We ran DFT (r2SCAN) on Sr₃YRhO₆ (strontium yttrium rhodium oxide) [No. 167] and found that its phonon entropy Sph(50 K) is 14 J/(mol K), its phonon entropy Sph(100 K) is 63 J/(mol K), its phonon entropy Sph(200 K) is 165 J/(mol K), its phonon entropy Sph(298 K) is 249 J/(mol K), its phonon entropy Sph(600 K) is 422 J/(mol K) and its phonon entropy Sph(1000 K) is 558 J/(mol K).
Measurements on Na2CrO4 (Cmcm) find a standard entropy of 176.61 J/(mol K) (298 K). We ran DFT (r2SCAN) on sodium chromate (Na2CrO4) [No. 63] and found that its phonon entropy Sph(50 K) is 18.2 J/(mol K), its phonon entropy Sph(100 K) is 54.6 J/(mol K), its phonon entropy Sph(200 K) is 119.0 J/(mol K), its phonon entropy Sph(298 K) is 168.7 J/(mol K), its phonon entropy Sph(600 K) is 271.6 J/(mol K) and its phonon entropy Sph(1000 K) is 355.6 J/(mol K).
When Rb₃CrCl₆ (rubidium chromium chloride) [No. 167] is calculated with r2SCAN+U+rVV10, the phonon entropy Sph(50 K) is 63 J/(mol K), the phonon entropy Sph(100 K) is 158 J/(mol K), the phonon entropy Sph(200 K) is 298 J/(mol K), the phonon entropy Sph(298 K) is 390 J/(mol K), the phonon entropy Sph(600 K) is 559 J/(mol K) and the phonon entropy Sph(1000 K) is 686 J/(mol K).
When Zr3Fe [C2/m] is calculated with DFT (r2SCAN), the phonon entropy Sph(50 K) is 15.2 J/(mol K), the phonon entropy Sph(100 K) is 52.4 J/(mol K), the phonon entropy Sph(200 K) is 110.0 J/(mol K), the phonon entropy Sph(298 K) is 147.6 J/(mol K), the phonon entropy Sph(600 K) is 216.0 J/(mol K) and the phonon entropy Sph(1000 K) is 266.4 J/(mol K).
When Ba₂Fe₂Ti₄O₁₃ (barium iron titanium oxide) [No. 12] is calculated with r2SCAN+U, the phonon entropy Sph(50 K) is 27 J/(mol K), the phonon entropy Sph(100 K) is 97 J/(mol K), the phonon entropy Sph(200 K) is 265 J/(mol K), the phonon entropy Sph(298 K) is 410 J/(mol K), the phonon entropy Sph(600 K) is 727 J/(mol K) and the phonon entropy Sph(1000 K) is 981 J/(mol K).
When Ba₃SrTa₂O₉ (barium strontium tantalum oxide) [No. 176] is calculated with DFT (r2SCAN), the phonon entropy Sph(50 K) is 57 J/(mol K), the phonon entropy Sph(100 K) is 147 J/(mol K), the phonon entropy Sph(200 K) is 297 J/(mol K), the phonon entropy Sph(298 K) is 411 J/(mol K), the phonon entropy Sph(600 K) is 645 J/(mol K) and the phonon entropy Sph(1000 K) is 830 J/(mol K).
When Ba₂Hf₃O₈ (barium hafnium oxide) [No. 12] is calculated with DFT (r2SCAN), the phonon entropy Sph(50 K) is 31 J/(mol K), the phonon entropy Sph(100 K) is 94 J/(mol K), the phonon entropy Sph(200 K) is 211 J/(mol K), the phonon entropy Sph(298 K) is 306 J/(mol K), the phonon entropy Sph(600 K) is 507 J/(mol K) and the phonon entropy Sph(1000 K) is 666 J/(mol K).
Measurements on MgSb2O6 (P42/mnm) find a standard entropy of 139.3 J/(mol K) (bystromite (tetragonal), powder, 298 K, relaxation calorimetry). We ran DFT (r2SCAN) on MgSb2O6 [P42/mnm] and found that its phonon entropy Sph(50 K) is 4.5 J/(mol K), its phonon entropy Sph(100 K) is 25.2 J/(mol K), its phonon entropy Sph(200 K) is 82.8 J/(mol K), its phonon entropy Sph(298 K) is 138.6 J/(mol K), its phonon entropy Sph(600 K) is 267.3 J/(mol K) and its phonon entropy Sph(1000 K) is 375.3 J/(mol K).